Computed values

formula & symmetry & functional & result & expt. \\
\hline
Rh(111) (Fm$\bar{3}$m) deposited on Au(111) (Fm$\bar{3}$m) & - & r²SCAN+rVV10 & work of separation 3.00 J/m²; minimum atom–atom distance between film and substrate 2.65 angstrom; work function difference (Rh minus Au) 0.0731 eV & - \\
orthorhombic GeHoNi & Pnma & r²SCAN & compression modulus 117 GPa & - \\
trigonal OSn$_2$Ti$_6$ & P$\bar{3}$m1 & GGA-PBEsol & electronic density of states near the Fermi level (within about 0.4 eV) 1.025 states/eV per atom & - \\
TaV2 & I4/mmm & r²SCAN & average volume per atom 15 Å^3/atom & TaV2 (Fd-3m): volume 15.29 Å³/atom (diffraction) \\
monoclinic Mg$_4$S$_6$Si & Cc & r²SCAN & position of the strongest infrared absorption band 336 cm-1; intensity of the strongest IR band 402 km/mol; total intensity of the IR-active modes 4676 km/mol; wavenumber of the highest-lying longitudinal polar phonon 591 cm-1 & - \\
monoclinic AgSnZn & C2/m & r²SCAN & small-sphere absorption in water over the 400–700 nm range 10 μm²/μm³; small-sphere absorption in water over the 700–1350 nm range 2.7 μm²/μm³ & - \\
NbAu$_2$(10$\bar{1}$0) (P6/mmm) deposited on GeSe(100) (Pnma) & - & r²SCAN+rVV10 & minimum atom–atom distance between film and substrate 2.56 angstrom; dipole-induced potential shift at the interface -0.06 eV & - \\
cubic Bi$_3$O$_6$Y (111) surface & Ia$\bar{3}$ & r²SCAN & surface formation energy 0.3 J/m² & - \\